{"compound": "InAlSb2", "space_group": "P-4m2", "system": "on the lattice of GaAlSb2", "method": "DFT-PBEsol", "hole conductivity effective mass (directional harmonic mean) [m_e]": 0.137}
{"compound": "delafossite AgFeO2", "space_group": "R-3m, #166", "system": "double counting: following, kelvin: 600", "method": "PBEsol+DMFT at 600 K, paramagnetic", "DMFT band gap in the paramagnetic phase [eV]": 2.1, "max. long-lived local moment m_z (DMFT, PM phase) [μB]": 4.7, "max. local √⟨m_z²⟩ (DMFT) [μB]": 4.75, "experimental value": "AgFeO2 (3-layer polytype, R-3m): optical gap = 1.82 eV (powder, diffuse reflectance)"}
{"compound": "AgAl4", "space_group": "I4/mmm, #139", "system": "with the lattice vectors of CuAl4", "method": "DFT-r2SCAN", "density of electronic states g(E) within roughly 0.2 eV on either side of the Fermi level [states/eV per atom]": 0.287, "free-carrier plasma energy averaged over all directions [eV]": 8.805, "ħω_p,ab [eV]": 9.582, "direction-averaged ρλ [10⁻¹⁶ Ω m²]": 7.931, "ab-plane ρ × λ [10⁻¹⁶ Ω m²]": 6.902}
{"compound": "HgZn4Te5", "space_group": "I-4", "system": "temperature: 300, bands: hse06, carriers: electrons, doping: 19", "method": "perturbation theory (r2SCAN)", "high-frequency dielectric constant ε_∞ used in the AMSET calculation": 8.7}
{"compound": "BIn3N4", "space_group": "R-3m, #166", "method": "LAK", "hole conductivity effective mass (directional harmonic mean) [m_e]": 0.602}
{"compound": "Zr2VO5(PO4)", "space_group": "Aem2", "method": "DFT-PBEsol", "static dielectric constant κ": 13.5}
{"compound": "AlB2P2Sb(11-20) slab", "space_group": "P3m1, #156", "system": "film 7.2 angstroms in thickness", "method": "DFT-PBE", "surface energy σ [J/m^2]": 0.75}
{"compound": "YCuAl3", "space_group": "I4mm", "method": "phonons alone in r2SCAN, at 300 K", "electron mean free path λ at 300 K (r2SCAN) [nm]": 17.0}
{"compound": "MoNbRhTi", "space_group": "F-43m, #216", "method": "revPBE", "density of electronic states g(E) within roughly 0.2 eV on either side of the Fermi level [states/eV per atom]": 0.521, "average v_F [10⁵ m/s]": 3.408}
{"compound": "INbTe", "space_group": "R3m, #160", "method": "an independent-particle absorption spectrum (r2SCAN+rVV10, shifted to G0W0's gap)", "remark": "on G0W0's gap", "linear absorption coefficient at a wavelength of 1064 nm [per μm]": 0.00, "optical birefringence at 1064 nm": 1.146, "real part of the complex refractive index at 1064 nm": 4.06}
{"compound": "Cs2Pd3Bi", "space_group": "R-3m", "system": "(10-11) surface", "method": "DFT-r2SCAN", "surface energy σ [J/m^2]": 0.11}
{"compound": "Bi2Se3", "system": "2D sheet, 2L, parallel orientation, Se eclipsing Se", "method": "SevenNet-l3i5+D3(BJ) (machine-learned potential)", "adhesion energy between the two layers [J/m^2]": 0.204}
{"compound": "2H-S2Sn", "space_group": "P-3m1, #164", "method": "PBE+D3(BJ)", "lowest Γ-point phonon frequency excluding acoustic modes (imaginary reported as negative) [1/cm]": 202.0}
{"compound": "KSbS2", "space_group": "Cc", "method": "HSE06+D3", "calculated band gap [eV]": 2.32, "experimental value": "KSbS2 (C2/c): band gap = 1.67 eV (polycrystal, 300 K, database entry flagged as not calculated)"}
{"compound": "rock-salt ZrN", "space_group": "Fm-3m", "method": "DFT-PBE", "density of electronic states g(E) within roughly 0.2 eV on either side of the Fermi level [states/eV per atom]": 0.337, "average v_F [10⁵ m/s]": 10.16}
{"compound": "MoS4V", "space_group": "P-6m2, #187", "system": "P-for-S substitution (P_S) (next to 3 Mo), 1/16 substitution", "method": "DFT (LDA)", "density of electronic states g(E) within roughly 0.4 eV on either side of the Fermi level [states/eV per atom]": 0.474, "spin polarization near the Fermi level [%]": -9.66, "net spin magnetization integrated over the cell [μB]": 1.844, "highest spin moment of any atom [μB]": 0.471}
{"compound": "AuBaGe", "space_group": "P-6m2, #187", "method": "DFT-r2SCAN", "theoretical density [g/cm³]": 7.97, "cohesive energy [eV/atom]": 3.84, "DOS at the Fermi level [per eV per atom]": 0.79}
{"compound": "Cs3SbTe4", "space_group": "I-43m", "method": "DFT-HSE06", "calculated E_g (direct) [eV]": 1.54}
{"compound": "clinocervantite (O2Sb)", "method": "DFT-HSE06", "calculated band gap [eV]": 3.51, "experimental value": "O2Sb (phase not stated): optical gap = 2.95 eV (UV spectroscopy)"}
{"compound": "CHfN2Zr2", "space_group": "I4mm, #107", "method": "DFT (LDA)", "density of electronic states g(E) within roughly 0.2 eV on either side of the Fermi level [states/eV per atom]": 0.265}
{"compound": "Si2Sn", "space_group": "Imma, #74", "method": "DFT-PBEsol", "B_0 [GPa]": 71}
{"compound": "zinc-blende CTi", "space_group": "F-43m, #216", "method": "DFT-PBEsol", "atomic volume [Å^3/atom]": 12.9, "experimental value": "CTi (Fm-3m): volume = 10.13 Å³/atom (diffraction)"}
{"compound": "Hf3IrMn2", "space_group": "P-3m1, #164", "method": "DFT-r2SCAN", "theoretical density [g/cm³]": 13.13, "cohesive energy [eV/atom]": 5.86, "DOS at the Fermi level [per eV per atom]": 0.87}
{"compound": "I6Li3Lu", "space_group": "C2/m, #12", "method": "r2SCAN+rVV10", "theoretical density [g/cm³]": 4.93, "energy above the lowest-energy combination of other phases [meV per atom]": 16, "cohesive energy [eV/atom]": 3.24}